Compound, Space group, Case, Theory, Result, experimental value
cubic GaB₃As₄, #215, -, PET-OMAD-S (machine-learned potential), shear modulus (VRH average) 76.15 GPa; modulus of elasticity (Hill average) 186.1 GPa; highest phonon frequency at q = 0 for the cell used in the calculation 646.2 cm⁻¹; formation energy referenced to the F4̄3m phases of GaAs and BAs 164.0 meV atom⁻¹; Hill-averaged Poisson ratio 0.222; Vickers hardness predicted by an empirical model 11.50 GPa, -
rock-salt ScAs, Fm-3m, -, PET-OMAD-S (machine-learned potential), shear modulus (VRH average) 51.30 GPa; modulus of elasticity (Hill average) 129.1 GPa; elastic stiffness coefficient c11 205.3 GPa; elastic stiffness coefficient c12 30.86 GPa; elastic stiffness coefficient c44 35.41 GPa; Hill-averaged Poisson ratio 0.258, -
tetragonal RuOsAl₂, #123, -, PET-OMAD-S (machine-learned potential), shear modulus (VRH average) 104.6 GPa; modulus of elasticity (Hill average) 270.9 GPa; highest phonon frequency at q = 0 for the cell used in the calculation 369.0 cm⁻¹; formation energy referenced to the Pm3̄m phases of OsAl and RuAl 1.255 meV atom⁻¹; Hill-averaged Poisson ratio 0.295; longitudinal sound velocity vl (polycrystalline) 5.775 km s⁻¹, -
monoclinic magnesium metasilicate, #12, -, MACE-MPA-0 (machine-learned potential), shear modulus (VRH average) 80.36 GPa; modulus of elasticity (Hill average) 198.1 GPa; Hill-averaged Poisson ratio 0.233; longitudinal sound velocity vl (polycrystalline) 8.492 km s⁻¹; isotropic aggregate VS 5.011 km s⁻¹; Debye temperature (elastic) 756.9 K, "MgSiO3 (Pbca): Poisson's ratio 0.215 (295 K, Voigt-Reuss-Hill average of measured elastic constants); MgSiO3 (enstatite, Pbca): Debye temperature 731 K (298 K, from elastic constants, from room-temperature elastic moduli); MgSiO3 (perovskite): shear modulus 177 GPa (single crystal, aggregate average, Brillouin spectroscopy); MgSiO3 (perovskite, Pnma): longitudinal speed of sound 10.93 km/s (isotropic aggregate value), transverse speed of sound 6.69 km/s (298 K, isotropic average); MgSiO3 (phase not stated): Young's modulus 90 GPa (ceramic)"
Heusler HfCu2Al, Fm-3m, -, PET-OMAD-S (machine-learned potential), shear modulus (VRH average) 42.53 GPa; modulus of elasticity (Hill average) 115.3 GPa; elastic stiffness coefficient c11 167.5 GPa; elastic stiffness coefficient c12 116.3 GPa; elastic stiffness coefficient c44 59.74 GPa; Hill-averaged Poisson ratio 0.356, -
zinc-blende ZnSe, #216, -1.6% equibiaxial strain in (001), DFT-PBEsol, "shear modulus (VRH average) 28.54 GPa; modulus of elasticity (Hill average) 75.35 GPa; E_strain 3.359 meV atom⁻¹; average in-plane normal stress (+ tensile, − compressive) -1.337 GPa; Hill-averaged Poisson ratio 0.320", "unstrained ZnSe (F-43m): shear modulus 29.1 GPa, Young's modulus 67 GPa (polycrystal, standard CVD), Poisson's ratio 0.28 (polycrystal, CVD)"
HfZrTi2W8, P3m1, -, PET-MAD-S 1.6 (machine-learned potential), shear modulus (VRH average) 93.57 GPa; modulus of elasticity (Hill average) 242.0 GPa; elastic stiffness coefficient c11 333.2 GPa; elastic stiffness coefficient c12 123.0 GPa; elastic stiffness coefficient c13 130.1 GPa; elastic stiffness coefficient c33 320.6 GPa, -
chalcopyrite silver gallium ditelluride, -, -, DFT-PBEsol, shear modulus (VRH average) 18.15 GPa; modulus of elasticity (Hill average) 48.48 GPa; elastic stiffness coefficient c11 65.69 GPa; elastic stiffness coefficient c12 41.57 GPa; elastic stiffness coefficient c13 41.44 GPa, -
HgMgSeTe, R3m, -, DFT (LDA), shear modulus (VRH average) 14.09 GPa; modulus of elasticity (Hill average) 38.22 GPa; elastic stiffness coefficient c11 72.35 GPa; elastic stiffness coefficient c12 37.91 GPa; elastic stiffness coefficient c13 29.27 GPa, -
layered LiRhO₂, -, uniaxial strain ∥ [112̄0]: +1.6%, DFT-PBEsol, shear modulus (VRH average) 50.79 GPa; modulus of elasticity (Hill average) 134.5 GPa; E_strain 1.362 meV atom⁻¹; σ_uniaxial (tensile > 0) 3.082 GPa; Hill-averaged Poisson ratio 0.324, -
trigonal AgAuSn₂, #164, -, MACE-MPA-0 (machine-learned potential), shear modulus (VRH average) 13.07 GPa; modulus of elasticity (Hill average) 36.41 GPa; elastic stiffness coefficient c11 70.69 GPa; elastic stiffness coefficient c12 57.05 GPa; elastic stiffness coefficient c13 38.64 GPa; elastic stiffness coefficient c33 99.22 GPa, -
antifluorite lithium sulphide, -, 15 GPa, DFT-PBE, shear modulus (VRH average) 43.43 GPa; modulus of elasticity (Hill average) 112.9 GPa; elastic stiffness coefficient c11 142.3 GPa; elastic stiffness coefficient c12 69.41 GPa; elastic stiffness coefficient c44 48.80 GPa, -
trigonal ScInN₂, #156, -, DFT-PBEsol, shear modulus (VRH average) 47.18 GPa; modulus of elasticity (Hill average) 127.2 GPa; elastic stiffness coefficient c11 225.0 GPa; elastic stiffness coefficient c12 124.4 GPa; elastic stiffness coefficient c13 106.5 GPa, -
lonsdaleite (carbon), #194, -, DFT-r2SCAN, shear modulus (VRH average) 554.0 GPa; modulus of elasticity (Hill average) 1179 GPa; elastic stiffness coefficient c11 1244 GPa; elastic stiffness coefficient c12 94.36 GPa; elastic stiffness coefficient c13 7.34 GPa; elastic stiffness coefficient c33 1352 GPa, "C (diamond, Fd-3m): shear modulus 535 GPa (Voigt-Reuss-Hill average), Young's modulus 1000 GPa (298 K)"
monoclinic MgZn₃O₄, #8, -, PET-OMAD-S (machine-learned potential), shear modulus (VRH average) 40.08 GPa; modulus of elasticity (Hill average) 109.4 GPa; highest phonon frequency at q = 0 for the cell used in the calculation 543.0 cm⁻¹; formation energy referenced to the P63mc phases of ZnO and MgO -4.034 meV atom⁻¹; Hill-averaged Poisson ratio 0.365; longitudinal sound velocity vl (polycrystalline) 6.153 km s⁻¹, -
trigonal RuAgCu₂, #156, -, SevenNet-0 (machine-learned potential), shear modulus (VRH average) 23.78 GPa; modulus of elasticity (Hill average) 66.84 GPa; elastic stiffness coefficient c11 177.7 GPa; elastic stiffness coefficient c12 119.8 GPa; elastic stiffness coefficient c13 76.17 GPa; elastic stiffness coefficient c33 167.8 GPa, -
tetragonal TaNbC₂, #115, -, PET-OMAD-S (machine-learned potential), shear modulus (VRH average) 63.81 GPa; modulus of elasticity (Hill average) 174.6 GPa; elastic stiffness coefficient c11 317.8 GPa; elastic stiffness coefficient c12 156.8 GPa; elastic stiffness coefficient c13 187.7 GPa; elastic stiffness coefficient c33 280.1 GPa, -
cubic PbSn, #216, -, PET-OMat-S (machine-learned potential), shear modulus (VRH average) 10.09 GPa; modulus of elasticity (Hill average) 27.24 GPa; elastic stiffness coefficient c11 37.62 GPa; elastic stiffness coefficient c12 26.42 GPa; elastic stiffness coefficient c44 14.96 GPa, -
cubic Mg₈Pb₃Si, #221, -, DFT-PBEsol, shear modulus (VRH average) 26.06 GPa; modulus of elasticity (Hill average) 65.07 GPa; highest phonon frequency at q = 0 for the cell used in the calculation 287.5 cm⁻¹; formation energy referenced to the Fm3̄m phases of Mg₂Pb and Mg₂Si 16.32 meV atom⁻¹; Hill-averaged Poisson ratio 0.248; longitudinal sound velocity vl (polycrystalline) 4.084 km s⁻¹, -
cubic MoCoAgCu, #216, -, EAM (force field), shear modulus (VRH average) 44.18 GPa; modulus of elasticity (Hill average) 119.7 GPa; Hill-averaged Poisson ratio 0.355, -
zinc-blende CdS, F-43m, -, DFT (LDA), shear modulus (VRH average) 18.20 GPa; modulus of elasticity (Hill average) 50.11 GPa; elastic stiffness coefficient c11 80.78 GPa; elastic stiffness coefficient c12 61.01 GPa; elastic stiffness coefficient c44 27.37 GPa; highest phonon frequency at q = 0 for the cell used in the calculation 295.5 cm⁻¹, "CdS (P63mc): Young's modulus 45 GPa; CdS (hexagonal, P63mc): shear modulus 15 GPa (293 K, polycrystal average from single-crystal data)"
cubic HfNiGe, #216, -, PET-OMat-S (machine-learned potential), shear modulus (VRH average) 84.65 GPa; modulus of elasticity (Hill average) 211.8 GPa; elastic stiffness coefficient c11 252.6 GPa; elastic stiffness coefficient c12 86.52 GPa; elastic stiffness coefficient c44 85.74 GPa; Hill-averaged Poisson ratio 0.251, -
rhombohedral RbO₃I, #160, -, DFT-r2SCAN, shear modulus (VRH average) 17.28 GPa; modulus of elasticity (Hill average) 42.84 GPa; elastic stiffness coefficient c11 53.68 GPa; elastic stiffness coefficient c12 17.79 GPa; elastic stiffness coefficient c13 16.75 GPa; elastic stiffness coefficient c33 39.59 GPa, -
AlB2-type lutetium diboride, -, -, PET-OMAD-S (machine-learned potential), shear modulus (VRH average) 135.2 GPa; modulus of elasticity (Hill average) 323.6 GPa; elastic stiffness coefficient c11 406.8 GPa; elastic stiffness coefficient c12 51.65 GPa; elastic stiffness coefficient c13 122.9 GPa; elastic stiffness coefficient c33 224.5 GPa, -